Cr₂CdS₄ thiospinel; HSEsol; spin moment of Cr: 2.84 μB [measured: ordered moment 3 μB (normal cubic spinel, single crystal, for Cr, 2 K, SQUID magnetometry)]